Formula & Symmetry & Case & observed & Functional & Remark & Result \\
\hline
CsC$_8$P & C2/m & - & - & r²SCAN & - & crystal density 2.39 g/cm^3; formation energy with respect to competing phases 79 meV atom⁻¹; energy of cohesion 6.55 eV/atom \\
NaBaAg2Te4 & P4mm & - & - & r²SCAN+rVV10 & - & magnetic moment 0.00 μB per atom \\
NbSeBr & P-1 & no spin & - & r²SCAN & - & crystal density 5.46 g/cm^3; energy of cohesion 4.50 eV/atom \\
cobalt platinum oxide (Co$_3$PtO$_6$) & R3 & - & - & r²SCAN+U & - & maximum magnetic moment on an individual atom 2.43 Bohr magnetons; μ$_{0M}$ 0.59 T; unsigned degree of spin polarisation at E$_F$ 100 %; energy of the lowest non-ferromagnetic order relative to the ferromagnetic state 35 meV per magnetic atom \\
lanthanum thorium nitride (La$_2$Th$_3$N$_4$) & R-3m & - & - & r²SCAN & - & maximum magnetic moment on an individual atom 0.12 Bohr magnetons; μ$_{0M}$ 0.08 T; unsigned degree of spin polarisation at E$_F$ 6 % \\
thorium nickel sulfide (Th$_3$Ni$_2$S$_2$) & R-3m & no spin & - & r²SCAN & - & volume 21.7 Å³ per atom \\
calcium uranium oxide (CaU$_3$O$_{10}$) & P-1 & - & - & r²SCAN & - & incompressibility 86 GPa \\
ordered W$_{0.5}$Mo$_{0.5}$SSe & P-6m2 & Se$_{\mathrm{Mo}}^{0}$ defect, 24-atom cell & W0.5Mo0.5SSe (alloy, P63/mmc): optical gap 1.74 eV (nanostructure, UV-Vis absorbance) & GFN1-xTB (tight binding) & doubtful: it relaxed to a cell whose proportions differ from the given one's by over 8% & calculated largest energy gap near the Fermi level 0.385 eV; calculated E$_{gap}$ (HOMO-LUMO) 0.000 eV \\
Y$_2$SiO$_4$(CN$_2$) & P-1 & - & - & r²SCAN+rVV10 & - & magnetic moment 0.00 μB per atom \\
rubidium sulfide (RbS$_2$) & I4/mmm & - & - & PBEsol & - & volume 29.1 Å³ per atom \\
Cr$_3$GeN & P-42$_1$m & double counting: fixed, kelvin: 600 & - & PBEsol+DMFT at 600 K with a fixed double counting & - & magnetic-ion PDOS normalized to the total DOS at the poorer DMFT gap edge (0 when the gap is absent or determined by a wide band) 0.0 % \\
maslovite (BiPtTe) & - & - & - & PBEsol with the coupling to phonons & - & γ 5.09 mJ/(mol K²) \\
WTe2 & - & sheet, two layers, parallel, Te over W & - & rev-vdW-DF2 & doubtful & bilayer binding energy 0.310 J/m² \\
FeAl(PO$_4$)$_2$ & C2 & - & - & r²SCAN+U & - & ΔE$_f$ -2.56 eV/atom \\
CsBa$_2$Br$_4$Cl & I4/mcm & - & - & r²SCAN+rVV10 & - & ΔE$_f$ -2.49 eV/atom \\
CrB-type CaSi & Cmcm & compare: elements & formation enthalpy -99.21 kJ/mol (powder, 298 K, Knudsen effusion mass spectrometry and microbalance) & BEEF-vdW & - & BEEF-vdW formation energy -0.523 eV/atom; σ(ΔE$_f$) over the BEEF-vdW ensemble 0.093 eV/atom \\
K3Ni2P2 & C2/m & - & - & r²SCAN+rVV10 & - & volume 23.4 Å³ per atom \\
K2PbSnTe4 & I-42m & - & - & r²SCAN & - & volume 36.9 Å³ per atom \\
rubidium thallium zinc telluride (Rb$_4$Tl$_4$ZnTe$_5$) & I-4 & - & - & r²SCAN+rVV10 & - & volume 42.2 Å³ per atom \\
Sc2MoC2N & P63/mmc & - & - & PBEsol with the coupling to phonons & - & γ 20.20 mJ/(mol K²) \\
lanthanum europium aluminum oxide (LaEuAl$_2$O$_6$) & Imm2 & - & - & r²SCAN & - & incompressibility 201 GPa \\
indium bromide (InBr) & Cmcm & - & - & PBEsol & - & polycrystalline transverse sound velocity 1.355 km s⁻¹; Debye temperature from elastic wave velocities 144.8 K \\
lithium thallium tungsten chloride (LiTl$_2$WCl$_6$) & Fm-3m & - & - & r²SCAN+rVV10 & - & magnetic moment 0.00 μB per atom \\
Ti(N$_3$)Cl$_3$ & Cm & - & - & r²SCAN, of the electrons alone, at long wavelengths & - & optical anisotropy Δn 0.259; n 1.994 \\